When LiGaSeS in Cc is calculated with HSE06, the volume is 21.6 A^3/atom. When CuAu-I GaAlAs2 (under uniaxial strain of -0.8% in the [001] direction) is calculated with HSE06@PBE, the calculated Eg is 1.75 eV. When alpha-GeSe in Pnma is calculated with derived from perturbation theory for the dielectric response (r2SCAN), the in-plane optical anisotropy Δn is 0.049. We ran r2SCAN on Mg2Pt2In in P-3m1 and found that its ΔEf is -0.70 eV atom⁻¹. When LiF in P4_2/mnm (compare: structure) is calculated with PBEsol, the GGA-PBEsol atomic volume is 10.44 A^3/atom and the PBEsol formation enthalpy ΔHf at 0 K is -2.926 eV atom⁻¹. As measured, LiF (Fm-3m) has a volume of 8.17 Å³/atom (diffraction) and a formation enthalpy of -616 kJ/mol (298 K). We ran PBEsol on fluorite-type YH2 and found that its ρel-ph (T = 300 K, lowest-resistivity direction) is 12.83 uOhm cm, its electrical resistivity anisotropy ratio (max/min) is 1.00, its Ziman resistivity ρe-ph at T = 77 K is 1.65 uOhm cm, its relative temperature coefficient of the electron-phonon resistivity, d(ln ρ)/dT, at 300 K is 0.42 % per K, its electron mean free time in the Drude model at 300 K is 17.7 fs and its ħω_p (PBEsol) is 4.64 eV. Experiment gives YH2 (Fm-3m) a plasma energy of 4.45 eV (film, ellipsometry). We ran PBEsol on LiMgGa in P-62m (wavelength: 350, thickness: 10) and found that its plasma energy (minimum over polarisation directions) is 4.31 eV, its Ep,mid/Ep,max of the three principal plasma energies is 0.72, its 350 nm reflectivity is 77 %, its −ε1/ε2 at 350 nm is 1.78, its CIE 1976 lightness (L*) is 89 and its a* value is -1. We ran PBE on Cs2AuAs in Fm-3m and found that its theoretical density is 5.22 g cm⁻³, its energy relative to competing phases is 534 meV atom⁻¹, its cohesive energy Ec is 1.82 eV atom⁻¹ and its density of states at the Fermi level is 1.24 per eV per atom. We ran r2SCAN on NaTl6 in P-6m2 and found that its theoretical density is 9.54 g cm⁻³, its energy relative to competing phases is 63 meV atom⁻¹, its cohesive energy Ec is 1.93 eV atom⁻¹ and its density of states at the Fermi level is 0.49 per eV per atom. When RbBiO3 in R-3 is calculated with PBE, the ΔEf is -1.14 eV atom⁻¹. We ran PBEsol on hcp Y in P63/mmc and found that its lattice parameter along the a axis is 3.593 Å, its cell parameter along the c axis is 5.592 Å, its theoretical density is 4.722 g cm⁻³, its mean NN distance is 3.482 Å, its minimum distance from Y to its nearest neighbors is 3.482 Å and its longest center-to-vertex distance in the Y coordination polyhedron is 3.593 Å. In experiments on it, a = 3.636, c = 5.761 Å (hcp) and the density is 4.48 g/cm³. When Na2NiO2 in Immm is calculated with PBE, the ΔEf is -1.18 eV atom⁻¹. We ran r2SCAN on CsGaO2 in C2/c and found that its volume is 21.6 A^3/atom. We ran PBE on perovskite KMgH3 and found that its volume is 13.0 A^3/atom. In experiments on it, the volume is 13.04 Å³/atom (diffraction). When Zr2SeTe3 in P3m1 is calculated with r2SCAN (remark: doubtful: it includes the strain energy of another functional's geometry), the ΔEf is -1.15 eV atom⁻¹. When BaFe2Se4 in I4/m is calculated with r2SCAN+rVV10, the volume is 25.2 A^3/atom.